| Formula | Symmetry | Case | Functional | Result | experiment |
|---|---|---|---|---|---|
| tetragonal copper tantalum niobium telluride (Cu6TaNbTe8) | #115 | at 600 K | r2SCAN+rVV10 | phonon frequency below which 50% of the heat is carried for a grain size of 100 nm 38 cm^-1; phonon frequency below which 90% of the heat is carried for a grain size of 100 nm 68 cm^-1 | - |
| GaSnF4 | C2/m | electrons | HSE06+SOC | peak τ-scaled power factor σS²/τ at 300 K under the constraint abs(S) ≥ 100 μV K⁻¹ 10 ×10¹⁰ W/(m K² s) | - |
| monoclinic Zr5Cr intermetallic | #12 | - | r²SCAN | average Zr Bader charge 0.21 e; average Cr Bader charge -1.06 e | - |
| orthorhombic Mg2ZnGa5 intermetallic | #55 | - | r²SCAN | Zn NQCC (absolute value) 1.54 MHz; highest pure quadrupole resonance frequency of zinc 0.460 MHz | - |
| InxAl1−xP (x = 0.6875)–AlAs1−xSbx (x = 0.375) heterointerface (substrate: InP(001)) | - | - | HSE06+SOC | conduction band offset Ec(AlAs0.625Sb0.375) − Ec(In0.6875Al0.3125P) 0.127 eV; valence band offset Ev(In0.6875Al0.3125P) − Ev(AlAs0.625Sb0.375) -0.439 eV; calculated energy gap of In0.6875Al0.3125P 1.835 eV; calculated energy gap of AlAs0.625Sb0.375 1.523 eV | - |
| tetragonal LaZnIn3 intermetallic | #119 | - | r²SCAN | formation energy per atom -0.40 eV/atom | - |
| orthorhombic tin selenide (Sn3Se4) | #55 | - | PBEsol | softest optical mode frequency at q = 0 (negative if unstable) 21.85 cm^-1 | - |
| sphalerite zinc telluride | - | - | r2SCAN0 | mean atomic volume 28.5 Å³/atom | volume = 28.22 Å³/atom (diffraction) |